| Formula | Space group | Case | Method | Remark | Result | expt. |
|---|---|---|---|---|---|---|
| hcp Tc | #194 | - | DFT-LDA | - | cell volume per atom 13.8 Å³ per atom | volume = 14.30 Å³/atom (diffraction) |
| Lu4O5S | P-3m1 | - | r2SCAN meta-GGA | - | calculated density 9.66 g cm⁻³; signed distance to the hull of all other phases (positive above) 49 meV/atom; cohesive energy of the solid 7.06 eV/atom | - |
| CrOF | #109 | - | r2SCAN+rVV10 | - | highest magnetic moment on any atom 2.32 Bohr magnetons; saturation magnetic polarisation Js 0.00 T; energetic preference for ferromagnetism over the lowest-lying alternative ordering -8 meV per magnetic atom | - |
| ZrSBr | #59 | - | r2SCAN meta-GGA | - | minimum plasma frequency over polarization directions 0.58 eV; planar-surface αs 58 %; plasmonic FOM (−Re ε/Im ε) at 633 nm 0.00; R(633 nm) 40 %; luminous transmittance in daylight (10 nm film) 85 % | - |
| double perovskite Cs2AgAsCl6 | Fm-3m | - | r2SCAN+rVV10 | - | calculated density 3.97 g cm⁻³; signed distance to the hull of all other phases (positive above) -5 meV/atom; cohesive energy of the solid 3.07 eV/atom | - |
| GdIr5 intermetallic | #191 | - | r2SCAN meta-GGA | - | highest magnetic moment on any atom 7.03 Bohr magnetons; saturation magnetic polarisation Js 0.77 T; absolute DOS spin polarization at EF 7 %; energetic preference for ferromagnetism over the lowest-lying alternative ordering 1 meV per magnetic atom | - |
| Li2HgS2 (lithium mercury sulfide) | #115 | - | r2SCAN+rVV10 | - | E_f -0.92 eV/atom | - |
| Fe3Rh intermetallic | #225 | transition: Curie | PBE linear response | - | Curie-Weiss temperature from linear response 1375 K; magnon bandwidth from linear-response theory 657 meV | - |
| CoSr2O3Cl | #59 | - | r2SCAN meta-GGA | - | highest magnetic moment on any atom 2.69 Bohr magnetons; saturation magnetic polarisation Js 0.00 T | CoSr2O3Cl (P4/nmm): ordered moment = 2.82 μB (for Co, 3 K, neutron powder diffraction) |
| WSe2, doped with 10^20.6 cm⁻³ Nb, grown at 1100 °C with anion share 0.76 | - | - | VASP (PBEsol with hybrid band edges) | in holes, at the solubility limit | doping limit in cm⁻³ (log10) 20.83 | - |
| cubic AgCs2SbCl6 | - | biaxially strained by +3.6% in the (111) plane, cell otherwise fixed | r2SCAN meta-GGA | - | hole effective mass mh* harmonically averaged over directions 0.472 m0; strain energy Es 13.05 meV/atom; ⟨σ∥⟩ (tension positive) 1.884 GPa | - |
| cubic BaF2 | - | at 8 GPa | PBEsol+D3 | - | calculated smallest direct gap 7.485 eV | BaF2 (Fm-3m) at ambient pressure: smallest direct gap = 11.0 eV (far-UV reflectance) |
| CsScS4H4 | #12 | - | HSE06 hybrid DFT | - | calculated minimum direct energy gap 2.83 eV | - |
| TaTiWC3 (tantalum titanium tungsten carbide) | #107 | - | GGA-PBEsol | - | bulk modulus B0 331 GPa | - |
| BeCdHgSe3 (beryllium cadmium mercury selenide) | #156 | point defect Al(Be), on 1 of 4 sublattice sites | r2SCAN meta-GGA | - | a 4.134 Å; length of lattice vector c 10.48 Å; average bond length at the dopant site (4 nearest neighbors) 2.504 Å; volume change per atom 3.713 % | - |
| Mg2La3Si4B6 | #38 | - | r2SCAN meta-GGA | - | cell volume per atom 16.1 Å³ per atom | - |
| RbBaLaTi3O9 | Cm | - | r2SCAN meta-GGA | - | calculated density 5.71 g cm⁻³; signed distance to the hull of all other phases (positive above) 16 meV/atom; cohesive energy of the solid 6.42 eV/atom | - |
| LaIrH6 (lanthanum iridium hydride) | #216 | - | r2SCAN meta-GGA | - | E_f -0.59 eV/atom | - |
| Nb2O2Cl3F | #5 | - | r2SCAN+rVV10 with independent particles and HSE06's gap | - | independent-particle electronic dielectric constant 4.85; theoretical maximum solar cell efficiency for a film 500 nm thick 13.0 %; optical absorption coefficient α at 589 nm 1.50 per μm | - |
| zinc-blende GaP | #216 | biaxial ε∥ = -2.25%, (001) plane | GGA-PBEsol | - | minimum optical phonon frequency ω_min at the Γ point (imaginary modes negative) 366.2 cm^-1; average κL at 300 K 114.0 W/m·K; basal-plane (⊥ c) lattice thermal conductivity at T = 300 K 111.3 W/m·K; lattice contribution to the c-axis thermal conductivity at 300 K 119.3 W/m·K; isotropic average of the lattice thermal conductivity tensor at 300 K in the absence of isotopic disorder 128.8 W/m·K | unstrained GaP (F-43m): thermal conductivity = 75.2 W/(m K) (300 K); unstrained GaP (cubic, F-43m): thermal conductivity = 0.77 W/(cm K) (300 K), thermal conductivity = 75.2 W/(m K) (298 K) |
| CaCN2 | R-3m | - | r2SCAN meta-GGA | without LO-TO splitting | highest-frequency Γ mode without LO–TO splitting 2102 cm^-1 | highest zone-centre phonon = 2031 cm⁻¹ (powder, IR absorption) |
| AuCu3-type In3Y | #221 | biaxial ε∥ = -1.5%, (001) plane | GGA-PBE | doubtful | Fermi-surface average of vF 7.183 10⁵ m/s | - |
| CaNb2O4 (calcium niobium oxide) | #57 | - | Slack's formula on r2SCAN's elastic constants | - | lattice thermal conductivity at 300 K from the Slack model 7.1 W/m·K | - |
| rock-salt NaF | - | - | GGA-PBE | - | calculated smallest direct gap 6.319 eV | band gap = 11.9 eV |